Computed values

formula; space group; case; method; band gap by G0W0 from HSE06 [eV]; least direct gap within one spin by G0W0 from HSE06 [eV]; splitting of the conduction edge between the spins by G0W0 from HSE06 [eV]; splitting of the valence edge between the spins by G0W0 from HSE06 [eV]; experimental value
alpha-FeF3; -; start: HSE06; G0W0@HSE06; 7.97; 7.99; 0.00; 0.00; -
CoAl2O4; Fd-3m, No. 227; start: HSE06; G0W0@HSE06; 6.14; 6.49; 0.00; 0.00; CoAl2O4 (Fd-3m): band gap = 3.9 eV (powder, nanostructure, diffuse reflectance)